First-principles data

| Formula | Symmetry | Case | Functional | Remark | Result | experimental value |
|---|---|---|---|---|---|---|
| Y7FeI12 | R-3 | - | PBEsol+DMFT | - | largest persistent d-electron local moment in the paramagnet 0.040 Bohr magnetons; maximum equal-time d-shell moment 1.665 Bohr magnetons | - |
| Ba3Sb2S7 | C2/c | Ba vacancy, site 8f at 0.13 0.26 0.44 | HSE06 hybrid DFT | further charges may be stable | ε(4+/2+) − E_v 0.06 eV; E_c − ε(4+/2+) 2.73 eV; ε(2+/0) − E_v 0.70 eV; E_c − ε(2+/0) 2.09 eV; ε(0/2-) − E_v 1.27 eV; E_c − ε(0/2-) 1.51 eV | - |
| C24H16CuF6O4 | P-1 | - | r2SCAN+rVV10 | - | electric field gradient V_zz at Cu 4.55 ×10²¹ V/m²; Cu-site field-gradient asymmetry parameter 0.78; abs(C_Q) for Cu 24.2 MHz; Cu NQR frequency ν_NQR (highest line) 13.3 MHz | - |
| SrZrPd6 | P4/mmm | - | r2SCAN meta-GGA | - | density of states at the Fermi level 0.28 per eV per atom | - |
| Ca5Au2 | C2/c | - | r2SCAN meta-GGA | - | plasma energy ħω_p 2.94 eV; rms band velocity at the Fermi level 3.71 ×10⁵ m/s; ρ_0 × λ 22.5 ×10⁻¹⁶ Ω m²; minimum plasma frequency 2.81 eV; highest plasma frequency ω_p in any direction 3.12 eV; electrical resistivity times electron mean free path (ρ·λ) for transport along the best axis 20.1 ×10⁻¹⁶ Ω m² | - |
| Y2SiO4S | Pbcm | - | r2SCAN meta-GGA | - | stiffness matrix element C44 61.0 GPa; stiffness matrix element C55 54.6 GPa; stiffness matrix element C66 74.8 GPa | - |
| InBSb2 | P-4m2 | -2% uniaxial deformation along [100] | r2SCAN meta-GGA | - | lattice constant c 12.34 Å; density 5.988 g/cc; mean nearest-neighbour (NN) spacing 2.510 Å; distance from boron to the closest atom in its first coordination shell 2.361 Å; longest B–X distance (X = first-shell neighbor) 2.394 Å; average lateral strain 0.557 % | - |
| Nb2Ga2GeSi | Pmma | - | r2SCAN meta-GGA | - | G 103 GPa; elastic modulus (E) 252 GPa | - |
| AgBiS2 | R-3m | electrons | r2SCAN with spin–orbit coupling | The undoped crystal's own electrons and holes change the coefficient by 10 μV/K or more up to 10¹⁹ per cm³ at 600 K and up to 10²⁰ at 900 K, and the second set's often at heavier doping and lower temperature too. Those values, of which some even have their sign reversed, hang on the gap, and on giving electrons and holes the same relaxation time. r2SCAN usually makes a gap too narrow. HSE06 gives these bands a gap of 0.67 eV | thermopower S with 1e+18 carriers/cm³ at 900 K 127 μV/K; thermopower S with 1e+19 carriers/cm³ at 900 K 24 μV/K; thermopower S with 1e+20 carriers/cm³ at 900 K -180 μV/K; thermopower S with 1e+21 carriers/cm³ at 900 K -95 μV/K | - |
| CuHgSeCl | Pbam | - | r2SCAN+rVV10 | - | volume 23 Å^3/atom | volume 23.54 Å³/atom (diffraction) |
| Ag2SnSe2S | Cmc21 | Ag-on-Sn antisite, growth conditions most conducive to defect formation | r2SCAN+rVV10 with HSE06 band edges | - | energy of formation for net charge -2 with the electron chemical potential at the VBM 2.73 eV; energy of formation for net charge -3 with the electron chemical potential at the VBM 4.25 eV | - |
| La3SbS6 | Cmc21 | Sb on La's site, site 8b at 0.19 0.4 0.08 | r2SCAN+rVV10 with HSE06 band edges | further charges may be stable | ZPL (e⁻ capture at q = +1) 1.70 eV; E_rel (e⁻ capture at q = +1) 0.41 eV; average phonon energy for electron capture in charge state +1 32 meV; HR factor S, lower limit (e⁻ capture, charge state +1) 12.8; configuration-coordinate crossing-point barrier for electron capture by the +1 charge state 1.01 eV; emission maximum assuming radiative electron capture by a center of charge +1 1.29 eV | - |
| Mo2NCl7 | P-1 | - | r2SCAN+U+rVV10 | - | hull distance 229 meV atom⁻¹; density 2.93 g/cc | - |
| Ti2Pt2GaSb | I-42d | - | r2SCAN meta-GGA | - | n-type DOS effective mass 1.1 m₀; N_c at 300 K 3e+19 cm^-3; splitting between the lowest and second-lowest conduction bands 0.00 eV; m_h* 1.5 m₀; m*_DOS,h 5.3 m₀; effective DOS N_v (T = 300 K) 3e+20 cm^-3 | - |
| Cr3C2 | Pnma | - | r2SCAN meta-GGA | - | magnetization M 0.0 μ_B/atom | - |
| LaSI | R-3m | - | PET-OMat-S+D3(BJ) (machine-learned potential) | - | volume 34 Å^3/atom | - |
| RbYbO2 | R-3m | T = 300 K | r2SCAN meta-GGA | - | median free path ℓ of the phonons that carry heat 21 nm; median v_g (heat carriers) 2.2 km/s; median lifetime of heat-carrying phonons 10 ps | - |
| SrTe | P4/nmm | - | r2SCAN+rVV10 | - | density 5.27 g/cc; ΔE vs. competing phases 244 meV atom⁻¹; atomisation energy per atom 4.02 eV atom⁻¹ | SrTe (Fm-3m): cohesive energy 660 kJ/mol (heats of formation); SrTe (rock-salt, Fm-3m): density 4.83 g/cm³ |
| graphite/PbI2 monolayer contact | - | - | r2SCAN+rVV10 | - | unrelaxed work of adhesion 0.219 J/m2; contact work function 4.276 eV; vacuum level (VL) shift due to the added sheet 0.096 eV | - |
| Li3BiS3 | R-3 | - | r2SCAN meta-GGA | - | abs(C_Q) for Bi 22.4 MHz; Bi NQR frequency ν_NQR (highest line) 3.73 MHz; electric field gradient V_zz at S -5.88 ×10²¹ V/m²; S-site field-gradient asymmetry parameter 0.61; abs(C_Q) for S 9.86 MHz; S NQR frequency ν_NQR (highest line) 5.22 MHz | - |
| ilmenite-type MgSnO3 | R-3 | - | r2SCAN meta-GGA | - | ion-clamped dielectric constant 3.57; vibrational part of the static dielectric constant 6.37; refraction index 1.89; birefringence 0.089; electronic zero-frequency reflectivity R(0) 0.095; electronic polarisability 6.21 Å³ per formula unit | - |
| FeRh3Sb8 | P2/m | - | r2SCAN meta-GGA | - | ΔE_f -0.3 eV atom⁻¹ | - |
| RbK3Zn2Se4 | Cm | - | HSE06 hybrid DFT | - | density 3.515 g/cc; mean nearest-neighbour (NN) spacing 2.857 Å; unit-cell edge length a 15.09 Å; unit-cell edge length b 6.521 Å; lattice constant c 7.052 Å; cell angle beta (conventional cell) 117.9 ° | - |
| Pd5Zn2 | C2/c | - | r2SCAN meta-GGA | - | volume 14 Å^3/atom | - |
| Gd2Si4CN6 | P21/c | - | r2SCAN meta-GGA | - | stiffness matrix element C11 360 GPa; stiffness matrix element C12 95.7 GPa; stiffness matrix element C13 112 GPa; stiffness matrix element C22 256 GPa; stiffness matrix element C23 113 GPa; stiffness matrix element C33 351 GPa | - |
| La6Bi5Te | C2/m | - | r2SCAN+rVV10 | - | bulk modulus B_0 55 GPa | - |
| Cs2Sc2UTe6 | C2/m | - | r2SCAN+rVV10 | - | hull distance 8 meV atom⁻¹; atomisation energy per atom 4.18 eV atom⁻¹; density 5.22 g/cc | - |
| CaIn2O4 | Fd-3m | - | MS0 | doubtful | harmonic average of the effective mass of holes over crystal directions 1.805 m₀ | - |
| c-BN | - | substitutional C on the N site paired with a B vacancy | HSE06 hybrid DFT | C_N–v_B(+1) can rearrange into a lower defect; C_N–v_B can rearrange into a lower defect | pair binding energy for C_N^{+} + V_B^{0} → (C_N–V_B)^{+} (positive if bound) 1.97 eV | - |
| WCl6 | R-3 | - | PBE+U | - | computed minimum vertical gap between the valence and conduction bands 2.13 eV | - |
| Ba3SrS4 | Cmmm | - | r2SCAN+rVV10 | - | average atomic basin volume of barium from Bader analysis 27.3 Å3; average atomic basin volume of strontium from Bader analysis 20.1 Å3; average atomic basin volume of sulfur from Bader analysis 37.1 Å3 | - |
| LaCuOTe | P4/nmm | - | HSE06 hybrid DFT | - | computed energy band gap 2.3 eV | band gap 2.29 eV (powder, 293 K, diffuse reflectance) |